When spinel Ti2LiO4 is calculated with PBEsol+DMFT at 600 K, paramagnetic, the mass enhancement by DMFT is 1.46, the electronic heat capacity coefficient γ by DMFT, per formula unit is 13.2 mJ/(mol K²), the instantaneous local moment by DMFT is 1.25 μB, the lasting local moment by DMFT is 0.20 μB and the paramagnet's gap by DMFT is 0.0 eV. As measured, it has a Sommerfeld coefficient of 19.18 mJ/(mol K²) (from 8 to 20 K, from the heat capacity, on a polycrystal).